Simulation summary

## NbTl₂Br₆ (P2₁/c, No. 14)
r2SCAN+rVV10 results
magnetisation: 0.042 T

## Cr₂Ca₂O₇ (P-1, No. 2)
r2SCAN+U results
magnetisation: 0.16 T

## UPa₂K₂Se₆ (C2/m, No. 12)
r2SCAN+rVV10 results
magnetisation: 0.20 T
spin polarisation at Fermi level: 100 %

## IrRh₄Ti₅ (P4/mmm, No. 123)
r2SCAN results
magnetisation: 0.081 T
spin polarisation at Fermi level: -1 %

## Ti₃Mn₅CaSr₇O₂₄ (Cm, No. 8)
r2SCAN+U results
magnetisation: 0.078 T

## RhPd2Pt6 (C2/m)
r2SCAN results
magnetisation: 0.38 T
spin polarisation at Fermi level: -25 %

## GdFeO3-type MnBiO₃
r2SCAN results
magnetisation: 0.79 T
spin polarisation at Fermi level: 100 %
observed: MnBiO3 (monoclinic distorted perovskite, C2/c): saturation moment per atom 0.72 μB (ceramic, 5 K, magnetometry)

## MnTaB (Pmma, No. 51)
r2SCAN results
magnetisation: 0.10 T
spin polarisation at Fermi level: -51 %

## CoNa₄PoO₆ (P2/c, No. 13)
r2SCAN+U results
magnetisation: 0.24 T

## CoZnRb₆O₅ (Cm, No. 8)
r2SCAN+U results
magnetisation: 0.12 T

## Al₃Fe₂La (P6/mmm, No. 191)
r2SCAN results
magnetisation: 0.60 T
spin polarisation at Fermi level: -50 %

## Pt₉Rh₂Ni (P4/mmm, No. 123)
r2SCAN results
magnetisation: 0.45 T
spin polarisation at Fermi level: -25 %